DFT results

| compound | symmetry | case | functional | remark | computed minimum direct energy gap [eV] | observed |
|---|---|---|---|---|---|---|
| BeCdO2 | I-42d | at 12 GPa | evGW0@r2SCAN | - | 3.594 | - |
| KLi2P | R3m | - | DFT-HSE06 | - | 1.125 | - |
| CsHSn | P2_1/m | - | HSE03 | - | 1.156 | - |
| O10SSeSn2 | C2 | - | DFT-HSE06 | - | 4.283 | - |
| SnSi4 | C2/m | - | DFT (LDA) | doubtful: the gap is so narrow that the bands may be crossed or inverted | 0.370 | - |
| C14H4S12 | P2_1 | -2.4% uniaxial strain along [100], other dimensions held | HSE06+D3 | - | 2.161 | - |
| Bi2Mg2Sr | I4/mmm | +1% biaxial strain in the (001) plane | DFT-r2SCAN | - | 0.546 | - |
| CsNaS | P63/mmc | - | DFT-HSE06 | - | 3.139 | - |
| ordered In0.5Al0.5P | R3m | +1% biaxial strain in the (11-20) plane | evGW0@r2SCAN | - | 2.222 | In0.5Al0.5P (zincblende random alloy, F-43m): smallest direct gap 2.6 eV (film, low-temperature optical absorption) |
| ordered Rb0.5K0.5N3 | I422 | - | DFT-HSE06 | - | 5.505 | - |
| Cu3GaIn2O6 | C2/m | - | DFT-HSE06 | - | 1.860 | - |
| Ca2SrWO6 | C2/m | - | Hartree-Fock | - | 12.80 | - |